DFT-PBEsol gives β-Ge₃N₄ in P6₃/m a lowest optical phonon at the zone centre (negative if imaginary) of 105.5 cm⁻¹, a mean lattice thermal conductivity at 300 K of 48.22 W/(m K), a lattice thermal conductivity across the c axis at 300 K of 29.45 W/(m K), a lattice thermal conductivity along the c axis at 300 K of 85.76 W/(m K) and a mean lattice thermal conductivity at 300 K with a single isotope of each element of 54.78 W/(m K).
the study of a defect in DD-RSH-CAM (with r2SCAN's lattice and size correction) gives Hᵢ in monoclinic Na₅SiO₃N in P2₁/m an interstitial hydrogen's donor level below the conduction-band bottom, by DD-RSH-CAM of 1.00 eV, a defect's acceptor level by DD-RSH-CAM, above the valence-band top of 3.55 eV, a defect's deepest level by DD-RSH-CAM, from the nearer band edge of 1.00 eV and a formation energy of interstitial H⁺ at the valence-band top, from H2 gas, by DD-RSH-CAM of -2.71 eV.
DFT-r2SCAN gives orthorhombic Ti₂Fe in Cmcm a nearest neighbours (Ti–Fe) of 2.48 Å.
r2SCAN-L gives trigonal BaMgBiH in P3m1 a volume of 26.6 Å³/atom.
Experimentally, In2O3 (Ia-3) has a bulk modulus of 184 GPa (powder, synchrotron XRD in diamond anvil cell at room temperature). DFT-HSE06 gives bixbyite In₂O₃ in Ia3̄ a bulk modulus of 171 GPa.
DFT-PBEsol gives NiZnF4 in I-4 a volume of 17.3 Å³/atom.
Experimentally, Al2S3 (wurtzite) has a density of 2550 kg/m³. r2SCAN+rVV10 gives orthorhombic Al₂S₃ in Cmc2₁ a shear modulus of 25.7 GPa, a Young's modulus of 64.8 GPa, a Poisson ratio of 0.26, a density of 2.55 g/cm³, a hydrostatic bulk modulus of 35.2 GPa and a universal anisotropy index of 4.5.
r2SCAN+rVV10 with HSE06 band edges predicts that CuZn(110) on BAs(110) (zinc blende structure) has an electron barrier of 1.54 eV.
r2SCAN+U shifted to the HSE06 gap predicts that Li3Co3(PO4)4 in P1 has a calculated onset above band gap of 0.15 eV, an onset of direct absorption at 10 per μm of 2.85 eV, a direct absorption at 589 nm of 0.00 per μm and an efficiency of an ideal solar cell 0.5 μm thick by direct absorption of 10.5 %.
r2SCAN+rVV10 gives the ZrSe₃ monolayer/Os(0001) interface (remark: the sheet didn't stay whole) a unrelaxed work of separation of 2.046 J/m², a spacing of 2.444 Å, a work function of the contact of 5.497 eV and a change of vacuum level on adding the sheet of -0.592 eV.
DFT-HSE06 predicts that the (110) cubic MgTiIrAl surface in F4̄3m (terminated by MgTiIrAl over MgTiIrAl, from the bulk band edges) has a surface electron affinity of 2.62 eV.
HSE06 + SOC predicts that tetragonal Ba₂ZrTiN₄ in P4mm has a undoped conductivity over relaxation time (a, 900 K) of 0.00017 ×10¹⁸ per Ω m s.
AM05 gives cubic LiCo₂Si in Fm3̄m a volume of 9.8 Å³/atom.
r2SCAN+rVV10 gives monoclinic NpSnCl₅ in P2₁/m a sizes of spin moments (with spin-orbit coupling, Np) of 3.49 μB.
r2SCAN+U predicts that LaCoTeO6 in P312 has an electron Frohlich coupling of 5.66, a hole Frohlich coupling of 5.13, a hole polaron binding of 284 meV, a hole polaron mass of 15 m_e and a mean longitudinal polar phonon of 51 meV.
r2SCAN+rVV10 with HSE06 band edges gives F-43m GaP(100) on C2/c Bi2Ti4O11(100) a valence offset (film less substrate) of 2.81 eV and a conduction offset (film less substrate) of 1.47 eV.
In the lab, Fe4N (Pm-3m) shows a bulk modulus of 155 GPa (high-pressure X-ray diffraction at room temperature). DFT-r2SCAN predicts that gamma′-Fe₄N in Pm3̄m has a log moment slope with log volume of 0.54 and a hydrostatic bulk modulus of 197 GPa.
DFT-HSE06 gives interstitial H in Ru2Ge3 in Pbcn a transition level above valence band (+1/0) of 0.87 eV and a transition level below conduction band (+1/0) of 0.00 eV.
DFT-r2SCAN gives the (001) surface of Y2Ni2Sn in Immm (ending in Y over Ni2Sn) a surface energy of 1.25 J/m2.
WC predicts that orthorhombic CsAuHgTe₂ in Cmme (remark: doubtful: it relaxed to a cell whose proportions differ from the given one's by over 8%) has a volume of 33.0 Å³/atom.
DFT-PBEsol gives orthorhombic Zr₃Cu₄Ge₄ in Immm a volume of 15.4 Å³/atom.
DFT-r2SCAN gives tetragonal AgHg₂AlS₄ in I4̄2m a bulk modulus of 63 GPa.
DFT (LDA) gives 4H-SnS₂ in P6₃mc a volume of 21.7 Å³/atom.
DFT-r2SCAN predicts that YZr2Ni in P4mm has a mean Bader charge (Y) of 1.20 e, a mean Bader charge (Zr) of 0.21 e and a mean Bader charge (Ni) of -1.61 e.